At the r2SCAN level, TiVCr2N4 in #10 shows a cell volume per atom of 9 Å³/atom. At the r2SCAN level, La2PdAu3Ga4 in #115 shows a cell volume per atom of 21 Å³/atom. At the HSE12s level, L12 TiIr3 in Pm-3m shows a cell volume per atom of 14 Å³/atom. In experiments on TiIr3 (Pm-3m), the volume is 14.21 Å³/atom (diffraction). According to r2SCAN, Ta3Ru2P2 in #123 has a cell volume per atom of 16 Å³/atom. According to r2SCAN, VPd3 in #139 has a cell volume per atom of 15 Å³/atom. At the r2SCAN level, Ba10Ru2O13 in #65 shows a cell volume per atom of 19 Å³/atom. At the r2SCAN level, Ag2CuSbSe4 in #82 shows a cell volume per atom of 26 Å³/atom. At the r2SCAN level, La2RhPt4Ga3 in #115 shows a cell volume per atom of 19 Å³/atom. At the PBEsol level, Tm2B5C in #26 shows a cell volume per atom of 10 Å³/atom. According to r2SCAN, Hf2O in #58 has a cell volume per atom of 15 Å³/atom. At the r2SCAN+rVV10 level, defect chalcopyrite HgGa2Te4 in I-4 shows a cell volume per atom of 32 Å³/atom. According to r2SCAN, MgCd2Sc6Pb3 in C2/m has a cell volume per atom of 23 Å³/atom. At the r2SCAN level, cubic nickel diarsenide shows a cell volume per atom of 16 Å³/atom. Experimentally, it has a volume of 16.01 Å³/atom (diffraction). At the revPBE+D3 level, Ba3MgTa2O9 (barium magnesium tantalate) in #164 shows a cell volume per atom of 14 Å³/atom. In experiments on it, the volume is 13.65 Å³/atom (diffraction). At the r2SCAN+rVV10 level, Cs2CuCrSe4 in #70 shows a cell volume per atom of 31 Å³/atom. At the r2SCAN level, CuTeF6 in #15 shows a cell volume per atom of 14 Å³/atom.